Simulation summary

rock-salt magnesium sulfide by DFT-HSE06 → net spin moment 0.00 μB per atom
Sc5RhAu4 (P4/mmm) by DFT-r2SCAN → ε′(633 nm) -3.4, imaginary part of the dielectric function at 633 nm 5.6
HfGeTe4 (#36), at T = 300 K by r2SCAN+rVV10 → median heat-carrier MFP 45 nm, median heat-carrier speed 1.6 km/s, median phonon scattering time for heat-carrying modes 26 ps
BaCaPb (Pnma) by r2SCAN+rVV10 → shear modulus μ 19 GPa, elastic modulus 47 GPa
amorphous Al0.73Nb0.27O1.77 by r2SCAN+rVV10 (remark: a learned potential made the glass) → harmonic heat capacity at 100 K 0.203 kJ/(kg K), harmonic heat capacity at 150 K 0.343 kJ/(kg K), harmonic heat capacity at 200 K 0.463 kJ/(kg K), harmonic heat capacity at 250 K 0.560 kJ/(kg K), harmonic heat capacity at room temperature 0.636 kJ/(kg K), harmonic heat capacity at 400 K 0.739 kJ/(kg K)
Ti5MnFe4 (#123) by DFT-r2SCAN → average Bader charge of Ti 1.27 e, average Bader charge of Mn -1.15 e, average Bader charge of Fe -1.30 e
TiVMo2O6 (#146) by r2SCAN+U → average electron effective mass 9.00 m_e
Bi2(SeO4)(TeO3)2 (#15) by DFT-r2SCAN → mass density 6.49 g cm⁻³, energy relative to competing phases 21 meV atom⁻¹, cohesive energy (E_coh) 3.79 eV/atom; vs observed: density 6.807 g/cm³ (calculated from unit cell, X-ray)
junction between Ge and ZnS0.375Se0.3125Te0.3125, strained to GaAs (110) by HSE06 + spin-orbit coupling → VBO (Ge relative to ZnS0.375Se0.3125Te0.3125) 1.209 eV, calculated energy gap of Ge 0.711 eV, calculated energy gap of ZnS0.375Se0.3125Te0.3125 2.063 eV
Mg2CdSe3 (#9), conduction-band electrons by HSE06 + spin-orbit coupling → thermoelectric power at room temperature and a carrier density of 1e+18 cm⁻³ -282 μV K⁻¹, thermoelectric power at room temperature and a carrier density of 1e+19 cm⁻³ -112 μV K⁻¹, thermoelectric power at room temperature and a carrier density of 1e+20 cm⁻³ -29 μV K⁻¹
VSe2 (vanadium diselenide) (#166) by r2SCAN+rVV10 → V 3d contribution to N(EF) in states per eV per V atom 1.06, Se 4p contribution to N(EF) in states per eV per Se atom 0.13
Gd2WO6 (P212121), (010) surface, ending in Gd over O by DFT-r2SCAN → energy of occupied surface states above the valence band maximum 0.27 eV, empty surface state depth below EC 0.10 eV, mean in-plane tensile surface stress -2.3 N/m
LaSbOSe2 (#11) by optB86b-vdW → enthalpy of formation -1.76 eV/atom
InNpI4 (#15) by r2SCAN+rVV10 → I 5p electron count per atom (filled states) 5.2, barycentre of the filled part of the I 5p band referenced to the valence band edge Ev -2.65 eV
FeAl6 (#63) by DFT-r2SCAN → enthalpy of formation -0.13 eV/atom
K2V3O8 fresnoite by r2SCAN+U and HSE06 → largest longitudinal component of the piezoelectric stress tensor in any direction 0.63 C/m2, magnitude of the hydrostatic piezoelectric coefficient dh 11.7 pC/N, piezoelectric voltage constant g33 maximized over crystal orientation 322 mV m/N, max. thickness-mode k² 10.7 %
Cs2Rb2HgSb2 (#166) by DFT-HSE06 → calculated energy band gap 1.48 eV
CuNiCo4S8 (#216) by DFT-r2SCAN → Cu 3d electron count per atom (filled states) 9.6, normalized first moment of the occupied Cu 3d projected density of states about EF -2.86 eV, Ni 3d electron count per atom (filled states) 8.6, normalized first moment of the occupied Ni 3d projected density of states about EF -2.18 eV, Co 3d electron count per atom (filled states) 7.7, normalized first moment of the occupied Co 3d projected density of states about EF -1.99 eV
MgNb2O6 (C2/m) by DFT-HSE06 → atomic volume 12.4 A^3/atom; vs observed: MgNb2O6 (Pbcn): volume 11.31 Å³/atom (diffraction)
CrAsO4 (Pnma) by r2SCAN+U → vib. free energy (50 K) 81 meV atom⁻¹, vib. free energy (100 K) 81 meV atom⁻¹, vib. free energy (200 K) 74 meV atom⁻¹, vib. free energy (298 K) 62 meV atom⁻¹, vib. free energy (600 K) -10 meV atom⁻¹, vib. free energy (1000 K) -159 meV atom⁻¹
ordered Hf0.25Zr0.75 (#25) by DFT-r2SCAN → ε2 at 0.5 eV excluding the intraband (Drude) term 31, ε2 at 0.75 eV excluding the intraband (Drude) term 53, ε2 at 1 eV excluding the intraband (Drude) term 42, ε2 at 1.25 eV excluding the intraband (Drude) term 36, ε2 at 1.5 eV excluding the intraband (Drude) term 35, ε2 at 2 eV excluding the intraband (Drude) term 29
BaF3 (#166) by r2SCAN + spin-orbit coupling → anisotropy constant K 0.050 MJ/m³, MCA energy 0.019 meV per magnetic atom
Co6BSn2 (#225) by DFT-r2SCAN → elastic constant C44 104.3 GPa, maximum local spin moment 0.694 Bohr magnetons, Hill-averaged Poisson ratio 0.325, polycrystalline longitudinal sound velocity 5.709 km/s, vt (polycrystal) 2.910 km/s, Debye temperature ΘD from the average sound velocity 427.6 K
CaMgAu (I4/mmm) by DFT-r2SCAN → perceptual lightness L* 91, redness (a*) -3, colour coordinate b* 5, CIELAB chroma 6
SrMnSbO6 (#149) by r2SCAN+U (remark: without LO-TO splitting) → highest optical phonon frequency at Γ 667 cm⁻¹
Zn2Sn2As3P (C2) by GW (G₀W₀@r2SCAN) → calculated minimum direct band gap 0.96 eV, quasi-particle pole strength at the valence band top 0.75, quasiparticle weight at the conduction band minimum 0.77, calculated band gap with SOC 0.89 eV, calculated spin-orbit-corrected direct band-gap energy 0.89 eV
alpha-titanium nitride iodide by DFT-HSE06 → calculated minimum direct band gap 0.44 eV, calculated band gap with SOC 0.37 eV
Co4Rh (I4/m) by DFT-PBEsol → density of states within about 0.2 eV of the Fermi energy 1.311 states/eV per atom, spin polarisation in the vicinity of the Fermi level -50.47 %, maximum local spin moment 1.703 Bohr magnetons
Ta2Pd3Se8 (#55) by DFT-r2SCAN → C44 8.4 GPa, C55 12.4 GPa, C66 26.4 GPa
Ba4Au (#221) by DFT-HSE06 (remark: without LO-TO splitting) → highest optical phonon frequency at Γ 94 cm⁻¹
Cs2WS4 (cesium tetrathiotungstate) (#62) by r2SCAN + spin-orbit coupling → spin splitting ΔEVB 0.00 meV, α (VB spin splitting) 0.00 eV Å, spin-orbit-induced spin splitting in the conduction band 0.00 meV, spin-splitting parameter α of the conduction band 0.00 eV Å
double half-Heusler Ti2FeNiSb2 (#122) by DFT-r2SCAN → K0 148 GPa